Calculated properties

Li2MgY3S6 (lithium magnesium yttrium sulfide) (No. 12), +1.5% [001]/[010] shear strain
functional: HSE
calculated band gap: 0.00 eV

Ga5AlAs4Sb2 (No. 156), -2.4% isotropic strain within the (0001) plane
functional: HSE
calculated band gap: 0.55 eV

C7H7NO3 (No. 2)
functional: HSE
calculated band gap: 3.42 eV

Rb6SnBr8 (R-3)
functional: r2SCAN+rVV10
calculated band gap: 3.76 eV

EuIrPt (Imma)
functional: mBEEF
calculated band gap: 0.00 eV

Au3VSe4 (gold vanadium selenide) (No. 215), -0.75% isotropic strain within the (110) plane
functional: HSE
calculated band gap: 1.26 eV

AgC6F5 (No. 63)
functional: PBE0
calculated band gap: 4.88 eV

Sb2SSe2 (No. 164)
functional: PBEsol+D3
remark: doubtful: the gap is so narrow that the bands may be crossed or inverted
calculated band gap: 0.02 eV
observed: Sb2SSe2 (alloy, Pnma): band gap = 1.25 eV (nanostructure, optical absorption)

Co2CrGe Heusler alloy
functional: r2SCAN+rVV10
calculated band gap: 0.00 eV

InGa3AsP3 (No. 38)
functional: HSE
calculated band gap: 1.44 eV

BaMg2Ag2Ga2 intermetallic (No. 166)
functional: HISS
calculated band gap: 0.00 eV

TiNb2Ru4Al intermetallic (No. 166), 100% unlike-species pairs, R-3m ordering
functional: HSE
calculated band gap: 0.00 eV